LiGd2FeO6 [R-3] by DFT-HSE06 → computed least direct gap 2.82 eV
tetragonal Tl₂NiCl₅ [No. 123] by DFT-HSE06 → computed least direct gap 1.11 eV, computed band gap with spin-orbit coupling 1.08 eV
Na2SnO3 [C2/c] by DFT-HSE06 → computed least direct gap 4.45 eV, density 4.88 g/cm³, energy above competing phases -91 meV/atom; vs experiment: band gap = 4.2 eV (powder, diffuse reflectance at room temperature)
rhombohedral NaPdF₆ [No. 148] by DFT-HSE06 → computed least direct gap 1.46 eV
BaBeF4 [Pnma] by DFT-HSE06 → computed least direct gap 10.07 eV, computed band gap with spin-orbit coupling 10.05 eV
trigonal Ba₂LaAs₂Cl [No. 164] by DFT-HSE06 → computed least direct gap 1.33 eV, density 4.86 g/cm³, energy above competing phases 22 meV/atom
monoclinic Cu₂HgSiSe₂S₂ [No. 5] by DFT-HSE06 → computed least direct gap 1.20 eV, computed band gap with spin-orbit coupling 1.19 eV, computed least direct gap with spin-orbit coupling 1.19 eV
triclinic CuC₁₀O₂N₂H₈S₂ [No. 2] by DFT-HSE06 → computed least direct gap 2.86 eV
MnPdF6 [R-3] by r2SCAN+U → computed least direct gap 1.85 eV
CsRbCaBr4 [I4mm] by DFT-HSE06 → computed least direct gap 5.60 eV, computed band gap with spin-orbit coupling 5.40 eV
tetragonal InPS₄ [No. 112] by DFT-HSE06 → computed least direct gap 3.40 eV, computed band gap with spin-orbit coupling 3.26 eV; vs experiment: InPS4 (I-4): band gap = 3.44 eV
cubic silver tetracyanoborate (AgBC₄N₄) [No. 215] by DFT-HSE06 → computed least direct gap 6.09 eV, computed band gap with spin-orbit coupling 5.83 eV, computed least direct gap with spin-orbit coupling 5.91 eV
monoclinic MgIn₄Te₄ [No. 12] by r2SCAN+rVV10 → computed least direct gap 0.78 eV
Ba2ZnP2 [Ibam] by GW (G0W0@r2SCAN) → computed least direct gap 1.54 eV, quasiparticle weight at valence top 0.75, quasiparticle weight at conduction bottom 0.78, computed band gap with spin-orbit coupling 1.36 eV, computed least direct gap with spin-orbit coupling 1.51 eV
RaAg2GeS4 [I-42m] by DFT-HSE06 → computed least direct gap 2.38 eV, computed band gap with spin-orbit coupling 1.70 eV, computed least direct gap with spin-orbit coupling 2.38 eV
La2NTe [Cccm] by DFT-HSE06 → computed least direct gap 0.63 eV